When SrCaZnBiAs in Pnma is calculated with hybrid DFT (HSE06), the volume is 28.1 Å³/atom.
When vacancy-ordered double perovskite Cs₂TcCl₆ in Fm3̄m is calculated with r²SCAN+rVV10, the ρ is 3.65 g/cc, the energy relative to the most stable decomposition products is -177 meV atom⁻¹ and the cohesive energy is 3.58 eV per atom.
We ran MACE-MPA-0 (machine-learned potential) on RuO₂ in P4₂/mnm and found that its volume is 11.0 Å³/atom. Experimentally, it has a volume of 10.45 Å³/atom (diffraction).
We ran DFT (r2SCAN) on LiN in Pmmm and found that its ρ is 1.86 g/cc, its energy relative to the most stable decomposition products is 22 meV atom⁻¹, its cohesive energy is 3.55 eV per atom and its D(EF) is 0.19 per eV per atom.